hybrid DFT (HSE06) predicts that CrIn2SbO8 in Cmmm, No. 65 has an average electron effective mass of 1.30 m₀. DFT (r2SCAN) predicts that 36H-SiC in P3m1, No. 156 (-2.25% (0001) biaxial strain) has a volume per atom of 10 Å^3/atom. In the lab, unstrained SiC (P3m1) shows a volume of 10.33 Å³/atom (diffraction).